Calculated properties

B3 magnesium telluride, (110) biaxial strain, ε = -0.5%; MS2; calculated minimum direct band gap 3.172 eV; vs experiment: unstrained MgTe (F-43m): band gap 3.6 eV
monoclinic Co1 O10 P2 Ti2 (#14); r2SCAN+U and HSE06; electronic dielectric constant 3.66; phonon contribution to the static permittivity 7.92; optical refractive index 1.91; optical anisotropy Δn 0.161; R (below E_g) 0.098; high-frequency polarizability α_∞ 19.5 Å³ per formula unit
orthorhombic Ir1 Ni1 V1 W1 (#47); r²SCAN; Im ε_inter at ħω = 0.5 eV 59; Im ε_inter at ħω = 0.75 eV 46; Im ε_inter at ħω = 1 eV 44; Im ε_inter at ħω = 1.25 eV 40; Im ε_inter at ħω = 1.5 eV 40; Im ε_inter at ħω = 2 eV 38
monoclinic C14H8I2N4 (#14); r2SCAN+rVV10; per-atom electron population of the occupied I(5p) states 4.7; iodine 5p band centre (filled states only, valence band top at zero) -1.97 eV
P63/mmc La(0001) on Cc Cu2SiS3(010); r2SCAN+rVV10 (remark: this method failed a lab check: work of separation); separation work 2.25 J m⁻²
monoclinic Cd1 O6 Sr5 (#12); mBEEF; calculated minimum direct band gap 3.244 eV
orthorhombic Na1 Se3 Sr1 Y1 (#63); r²SCAN; electron effective mass 0.53 m_e
tetragonal Al1 Cu2 Ga1 S4 (#82); r2SCAN with spin–orbit coupling; undoped a-axis Seebeck coefficient at 900 K -735 μV K⁻¹; c-axis Seebeck coefficient α_c (undoped, T = 900 K) -667 μV K⁻¹
trigonal Ba1 Cl6 Na1 Y1 (#163); r2SCAN+rVV10; average Na Bader charge 0.88 e; average Ba Bader charge 1.65 e; average Y Bader charge 2.19 e; average Cl Bader charge -0.79 e
LiEuMo2O8 (P2/c); r²SCAN; size of the Mo NMR quadrupolar coupling C_Q 7.41 MHz; max. NQR freq. (Mo) 1.99 MHz
hexagonal Ag1 C2 Ge1 Mo4 (#187); r²SCAN; mean atomic volume 13.7 Å3/atom
Cu3In2(PO4)4 (P21/c); r²SCAN; elastic stiffness constant C44 44.0 GPa; elastic stiffness constant C55 38.1 GPa; elastic stiffness constant C66 63.8 GPa; elastic stiffness constant C15 -4.2 GPa; elastic stiffness constant C25 -0.5 GPa; elastic stiffness constant C35 -1.4 GPa
Pt2PdNi3 (P3m1); HSE06; DOS near E_F (about ±0.2 eV) 0.319 states/eV per atom; electron spin polarization in an energy window around E_F -22.30 %; maximum local spin moment 1.383 μ_B
orthorhombic La2 Pt3 Rh1 Si4 (#21); PBEsol; unit-cell parameter a 5.932 Å; lattice constant b 5.989 Å; cell parameter along the c axis 9.938 Å
Ta2CuAl (I4/mmm); SevenNet-l3i5 (machine-learned potential); elastic stiffness coefficient c44 74.85 GPa; ν_H 0.371
monoclinic As2 O12 S3 (#14); r2SCAN+rVV10; density of states effective mass for electrons 2.9 m_e; conduction-band effective DOS at 300 K 1.3e+20 cm^-3; splitting between the lowest and second-lowest conduction bands 0.00 eV; effective mass of holes 6.4 m_e; DOS effective mass m*_DOS (holes) 5.3 m_e; valence-band effective DOS at 300 K 3.1e+20 cm^-3
Cs3H2F (Cmcm); G0W0+BSE; electron–hole binding energy of the lowest direct excitonic state 0.955 eV; excitation energy of the lowest-lying bright excitonic state 3.805 eV; photon energy at which the absorption coefficient reaches 10 μm⁻¹ 3.657 eV; optical reflectivity at a wavelength of 589 nm 7.148 %; optical constant n at 589 nm 1.730
hexagonal Ni1 Zn1 Zr1 (#189); r²SCAN; minimum Ni–Zn interatomic distance 2.45 Å; minimum Zr–Ni interatomic distance 2.69 Å
LaRu2Si2N (I4/mmm), -1.5% uniaxial strain along [110]; r2SCAN+SOC; mean atomic volume 15.9 Å3/atom
chalcopyrite AgGaS2 (I-42d), electrons; r2SCAN with spin–orbit coupling; thermopower at 600 K for a doping level of 1e+18 cm⁻³ -369 μV K⁻¹; thermopower at 600 K for a doping level of 1e+19 cm⁻³ -183 μV K⁻¹; thermopower at 600 K for a doping level of 1e+20 cm⁻³ -59 μV K⁻¹
ZnGaAlSe3Te (P1); PBEsol; hole conductivity effective mass (directional harmonic mean) 0.286 m_e; arithmetic mean of the Voigt and Reuss shear moduli 23.86 GPa; Hill-averaged Young's modulus 59.69 GPa; ν_H 0.251; longitudinal sound velocity v_l (polycrystalline) 3.802 km/s
orthorhombic Ag2 Ba1 Pd1 (#63); r²SCAN; Ba 5d projected DOS at the Fermi level (states/eV per Ba atom) 0.51; Pd 4d projected DOS at the Fermi level (states/eV per Pd atom) 0.17; Ag 4d projected DOS at the Fermi level (states/eV per Ag atom) 0.031
tetragonal Eu1 Fe2 Si2 (#139); r²SCAN; EFG V_zz (Eu) -5.94 ×10²¹ V/m²; EFG asymmetry parameter η at the Eu site 0.05; size of the Eu NMR quadrupolar coupling C_Q 130 MHz; max. NQR freq. (Eu) 38.9 MHz; EFG V_zz (Fe) -1.45 ×10²¹ V/m²; EFG asymmetry parameter η at the Fe site 0.12
monoclinic Ba4 O12 Sc1 U3 (#12); r2SCAN+U; electron effective mass 3.20 m_e
orthorhombic Co1 Cs2 S2 (#72); r2SCAN+rVV10; mean atomic volume 30.7 Å3/atom
C10H14ClNO3 (P21); r2SCAN+rVV10; B/G 2.89; longitudinal sound velocity 3.65 km/s; transverse wave speed c_T 1.78 km/s; average elastic wave velocity v_m 1.99 km/s; θ_D 282 K; theoretical minimum κ_L 0.91 W/m-K
monoclinic Co2 Ge1 Si1 (#4); PBEsol; incompressibility 211 GPa
rhombohedral Br3 Cl3 Ge1 Li1 Na1 Pb1 (#146), superlattice, 1/1 stacking; r²SCAN; formation enthalpy -1.39 eV atom⁻¹
LaNd3Ga4O12 (Pm); r²SCAN; incompressibility 184 GPa
triclinic C11H7AuIN (#2); r2SCAN+rVV10; energy above the ground-state hull 262 meV per atom; cohesive energy per atom 5.22 eV atom⁻¹; ρ_calc 3.00 g/cm3; ΔE_f with SOC 0.076 eV atom⁻¹
Ga2AsP(100) [zincblende (110)] with an IrSi(010) overlayer; r2SCAN+rVV10 with HSE06 band edges (remark: this method failed a lab check: a barrier's change between two metals on one substrate); electron barrier height 1.08 eV; hole barrier height 0.68 eV
hexagonal Al1 Ga1 N2 Sc4 (#187); PET-OMat-S (machine-learned potential) (remark: without LO-TO splitting); highest Γ-point phonon frequency 456 cm⁻¹